DFT results

CsNaPH in P3m1, trigonal by r2SCAN+rVV10 shifted to the HSE06 gap → calculated excess of the optical onset over the energy gap 0.17 eV, threshold energy for direct absorption of 10 per micrometer 2.98 eV, linear absorption coefficient (direct transitions, 589 nm) 0.00 per μm, ideal solar cell efficiency for a 0.5 μm thick absorber with direct absorption only 17.2 %
Ba<sub>3</sub>UZrS<sub>6</sub> in R-3c, rhombohedral by r2SCAN+rVV10 → calculated band gap with SOC 0.26 eV
Na<sub>3</sub>Y<sub>2</sub>PuS<sub>6</sub> in C2/m, monoclinic by r2SCAN → conduction-band density-of-states effective mass 13 m0, N<sub>c</sub> at 300 K 1.2e+21 per cm³, gap to the next-higher conduction band in the same spin channel 0.00 eV, ΔE from CBM to opposite-spin CBM 0.55 eV, effective hole mass for density of states calculations 15 m0, valence band effective density of states N<sub>v</sub> at 300 K 1.5e+21 per cm³
Ta<sub>2</sub>GaC in R3m, rhombohedral by SevenNet-0 (machine-learned potential) → elastic stiffness constant C<sub>44</sub> 54.05 GPa, Poisson's ratio (Hill) 0.365
YRh<sub>8</sub>P<sub>2</sub> in C2/m, monoclinic by r2SCAN → Y 4d PDOS per atom integrated over occupied states 2.0, band center ε_4d − E<sub>F</sub> of occupied Y states -2.78 eV, Rh 4d PDOS per atom integrated over occupied states 8.2, band center ε_4d − E<sub>F</sub> of occupied Rh states -2.74 eV, P 3p PDOS per atom integrated over occupied states 3.3, band center ε_3p − E<sub>F</sub> of occupied P states -5.52 eV
SrCu2SiSe4 in I222 by HSE06 → magnetization M 0.00 μB/atom
MgSi<sub>2</sub>C<sub>2</sub>O in R3m, rhombohedral by r2SCAN → bulk modulus K 191 GPa
PbSnO3 in I4/mcm by GAM → calculated smallest direct gap 1.702 eV [experiment: PbSnO3 (Fd-3m): band gap 2.8 eV (powder, UV-vis diffuse reflectance)]
SrCaCu4O4 in I-4m2, +6.75% shear strain between [100] and [001] by mBJ (remark: doubtful: the cells may differ in a second way, such as a distortion that only some of them made, so their differences needn't come from the stated change) → calculated electronic band gap 1.93 eV
SrNb<sub>4</sub>O<sub>11</sub> in P6<sub>3</sub>22, hexagonal by r2SCAN shifted to the HSE06 gap → ordinary index n<sub>o</sub> at 589 nm (E ⊥ c) 2.29, refractive index n<sub>c</sub> at 589 nm 2.38
TbInF<sub>4</sub> (110) surface in Cm, monoclinic by r2SCAN → E<sub>surf</sub> 0.33 J/m^2
Rb<sub>2</sub>SrSnBr<sub>6</sub> in P2<sub>1</sub>/c, monoclinic by r2SCAN+rVV10 → Rb 4p PDOS per atom integrated over occupied states 6.0, centre of gravity of the occupied Rb 4p states with respect to the top of the valence band -9.90 eV, Sn 5s PDOS per atom integrated over occupied states 2.0, centre of gravity of the occupied Sn 5s states with respect to the top of the valence band -4.69 eV, Sn 5p PDOS per atom integrated over occupied states 1.4, Br 4p PDOS per atom integrated over occupied states 5.6